Calculated properties

We ran PBE0 on Ga2B2AsPSb2 [Pm] and found that its calculated energy gap is 0.97 eV. We ran HSE on LiICl4 [P4/n] and found that its calculated energy gap is 3.51 eV. In experiments on Cs2ZrCl6 (Fm-3m), the optical gap is 4.77 eV (nanostructure, UV-visible absorption onset). When vacancy-ordered double perovskite Cs2ZrCl6 is calculated with HSE, the calculated energy gap is 5.00 eV. When Sc4N2S3 [C2/m] is calculated with r²SCAN+rVV10, the calculated energy gap is 1.67 eV. When InP (F-43m) is measured, the band gap is 1.35 eV (sphalerite, at Γ). When zinc-blende InP [F-43m] is calculated with B3PW91, the calculated energy gap is 1.69 eV. We ran HSE on Ba2AuO2Br [Immm] and found that its calculated energy gap is 3.86 eV. We ran HSE on NaPb2SbTe4 [Cm] and found that its calculated energy gap is 1.16 eV. In experiments on unstrained MgLa (Pm-3m), the band gap is 0 eV (a metal, no gap). We ran GGA-PBEsol on B2 MgLa [Pm-3m] (+2% uniaxial strain along [001]) and found that its calculated energy gap is 0.00 eV. In experiments on PdS2 (Pbca), the band gap is 0.8 eV (powder, upper end of quoted experimental range 0.7-0.8 eV). When orthorhombic PdS2 [Pbca] is calculated with HSE, the calculated energy gap is 1.19 eV. Experimentally, SnO2 (P42/mnm) has a band gap of 3.6 eV (300 K, optical). We ran HSE on rutile SnO2 [P42/mnm] and found that its calculated energy gap is 2.63 eV. We ran HSE on CsSrBiCl6 (cesium strontium bismuth chloride) [P312] and found that its calculated energy gap is 5.10 eV. As measured, ZrTiO4 (alloy, Pbcn) has a band gap of 3.65 eV (diffuse reflectance at room temperature). We ran PBE+U+D3(BJ)-ATM on ZrTiO4 (zirconium titanium oxide) [Pnc2] and found that its calculated energy gap is 3.33 eV.